| formula | space group | system | experiment | theory | remark | result |
|---|---|---|---|---|---|---|
| VFeBi | P63/mmc | - | - | DFT-PBEsol | doubtful | spin polarisation near the Fermi level 29.52 %; maximum local spin moment 1.084 μB |
| YTeH | P6̄m2, No. 187 | -1.2% uniaxial strain along [0001] | - | MS-PBEl | - | E(ε) − E(0) 1.221 meV per atom; σ (uniaxial, tension positive) -1.534 GPa |
| HgZn4STe4 | R3m | +0.5% uniaxial strain along [1-100] | - | DFT-PBEsol | - | softest optical mode frequency at q = 0 (negative if unstable) 19.57 1/cm |
| TiSi2-type TiGe₂ | - | -0.5% biaxial strain in the (001) plane | unstrained TiGe2 (Fddd): volume 15.97 Å³/atom (diffraction) | optB86b-vdW | - | cell volume per atom 16.0 Å^3/atom |
| C₆H₅Br₃Se(110) surface | C2/c, No. 15 | top layer H, then H₂Br₂ | - | r²SCAN+rVV10 | - | offset of occupied surface levels above the VB edge 0.13 eV; mean tensile surface stress (τ_11 + τ_22)/2 -0.1 N/m |
| MgPt12B4 | Im-3 | - | - | DFT-r2SCAN | - | EFG tensor eigenvalue V_zz for Mg 0.00 ×10²¹ V/m²; EFG tensor eigenvalue V_zz for B 0.08 ×10²¹ V/m²; quadrupole asymmetry parameter for boron 0.00 |
| SrGeSe₂ | Pmc2₁, No. 26 | - | - | r²SCAN+rVV10 | - | average second-order on-site IFC of Sr atoms 77 N/m; average second-order on-site IFC of Ge atoms 100 N/m; average second-order on-site IFC of Se atoms 90 N/m |
| YBi2SbTe6 | C2/m | - | - | r²SCAN+rVV10 | - | density ρ 6.70 g cm⁻³; formation energy with respect to competing phases 9 meV per atom; energy of cohesion 3.31 eV atom⁻¹ |
| francium palladium carbide (Fr₂PdC₂) | P3̄m1, No. 164 | - | - | DFT-r2SCAN | - | electron occupation of the 4d subshell per palladium atom 9.3; DOS-weighted average of E − E_VBM over occupied Pd 4d states -1.52 eV; electron occupation of the 2p subshell per carbon atom 3.3; DOS-weighted average of E − E_VBM over occupied C 2p states -3.13 eV |
| cubic BAs | F4̄3m, No. 216 | - | a = 4.77 Å (zincblende) | DFT-PBE | - | lattice parameter a 4.806 Å |
| SrBe2N2 | I4/mcm | at 300 K | - | DFT-r2SCAN | - | single-grain lattice thermal conductivity κ_l (a axis, 100 nm grain) 15 W/(m·K); b-axis κ_ph within one 100 nm crystallite 15 W/(m·K); c-axis κ_ph within one 100 nm crystallite 5.0 W/(m·K) |
| AgPbScF6 | P-31c | - | - | r²SCAN shifted to the HSE06 gap | - | refractive index in the long-wavelength limit 1.61; electronic part of the relative permittivity (ε_el) 2.58; refractive index at 589 nm 1.62; long-wavelength Δn 0.015; double refraction for 589 nm light 0.015; ν_d 49 |
| Sn2(SO4)3 | P-1 | C on O's site, site 2i at 0.31 0.77 0.03 | - | r²SCAN+rVV10 with HSE06 band edges | further charges may be stable | unpaired-spin count for q = 0 0.00; unpaired-spin count for q = -1 1; unpaired-spin count for q = -2 0.00 |
| Mg4MnSe2Te3 | Imm2 | on the lattice of Cd4MnSe2Te3 | - | DFT-HSE06 | - | net magnetization 0.50 μB/atom |
| Sr₂CN₂Cl₂ | C2/m, No. 12 | - | - | DFT-HSE06 | - | calculated energy band gap 5.54 eV |
| cesium gallium selenide (Cs₄Ga₂Se₅) | P1̄, No. 2 | at 300 K | - | r²SCAN+rVV10 | - | median mean free path Λ of thermal energy carriers 11 nm; median heat-carrier speed 1.4 km/s; median lifetime of heat-carrying phonons 7.0 ps |